We ran PBEsol on Zr4RuOs3 in I4/mmm and found that its room-temperature resistivity is 4.9 uOhm cm.
Experimentally, unstrained AuCu (Fm-3m) has a resistivity of 14 μΩ cm (atomically disordered). We ran PBEsol on tetragonal AuCu in P4/mmm, No. 123 (lattice fixed to that of NiCu) and found that its room-temperature resistivity is 1.3 uOhm cm.
We ran PBEsol on L12 ScAl3 in Pm-3m (at 5 GPa) and found that its room-temperature resistivity is 5.3 uOhm cm.
When cubic Y3AlO in Pm-3m, No. 221 is calculated with r²SCAN, the room-temperature resistivity is 31.2 uOhm cm.
When SrGa2Al2 in I4/mmm is calculated with PBEsol, the room-temperature resistivity is 21.7 uOhm cm.
We ran PBEsol on trigonal KTiS2 in P-3m1, No. 164 (remark: doubtful) and found that its room-temperature resistivity is 168.3 uOhm cm.
When TaWMoP3 in P3m1 is calculated with PBEsol, the room-temperature resistivity is 17.8 uOhm cm.
We ran PBEsol on hexagonal nickel monosulfide (-0.8% [1-100] uniaxial strain) and found that its room-temperature resistivity is 40.7 uOhm cm.
When tetragonal TiMoN in I41md, No. 109 is calculated with PBEsol (remark: doubtful), the room-temperature resistivity is 101.2 uOhm cm.
When RbLa3Te4 in R-3m is calculated with PBEsol, the room-temperature resistivity is 77.1 uOhm cm.
When tetragonal W7Mo in P-4m2, No. 115 is calculated with PBEsol, the room-temperature resistivity is 14.4 uOhm cm.
As measured, unstrained RuAl (Pm-3m) has a resistivity of 14.3 μΩ cm (polycrystal, 300 K, van der Pauw). We ran r²SCAN on cubic ruthenium aluminide (RuAl) in Pm-3m, No. 221 (lattice fixed to that of RuSi) and found that its room-temperature resistivity is 5.4 uOhm cm.
We ran r²SCAN on cubic W7Ta in Pm-3, No. 200 and found that its room-temperature resistivity is 22.1 uOhm cm.
When cubic BaHg in Pm-3m, No. 221 is calculated with PBEsol, the room-temperature resistivity is 20.8 uOhm cm.
We ran r²SCAN on rhombohedral LiPt3Sn2 in R-3m, No. 166 and found that its room-temperature resistivity is 12.4 uOhm cm.
When cubic TaBe2 in Fd-3m, No. 227 is calculated with r²SCAN, the room-temperature resistivity is 28.8 uOhm cm.
We ran PBEsol on hexagonal BaAuGe in P-6m2, No. 187 and found that its room-temperature resistivity is 81.0 uOhm cm.
In the lab, Nb2CSn (P63/mmc) shows a resistivity of 57.7 μΩ cm (211 MAX phase, 300 K). We ran PBEsol on Nb2CSn MAX phase and found that its room-temperature resistivity is 14.8 uOhm cm.
We ran PBEsol on rhombohedral dititanium carbide (Ti2C) in R-3m, No. 166 and found that its room-temperature resistivity is 24.2 uOhm cm.
When rhombohedral Sr2GeC3H2 in R-3m, No. 166 is calculated with r²SCAN, the room-temperature resistivity is 31.9 uOhm cm.
We ran PBEsol on tetragonal NaZnGe in P4/nmm, No. 129 and found that its room-temperature resistivity is 19.2 uOhm cm.
When B2 TiOs in Pm-3m, No. 221 (lattice fixed to that of TiMo) is calculated with PBEsol, the room-temperature resistivity is 5.0 uOhm cm.
We ran r²SCAN on tetragonal NaMg2Pd2Pt in P4/mmm, No. 123 and found that its room-temperature resistivity is 3.8 uOhm cm.
In the lab, unstrained CoSi2 (fluorite, Fm-3m) shows a resistivity of 15 μΩ cm (298 K, approximate). We ran PBEsol on fluorite-type cobalt disilicide (-1% [110] uniaxial strain) and found that its room-temperature resistivity is 9.0 uOhm cm.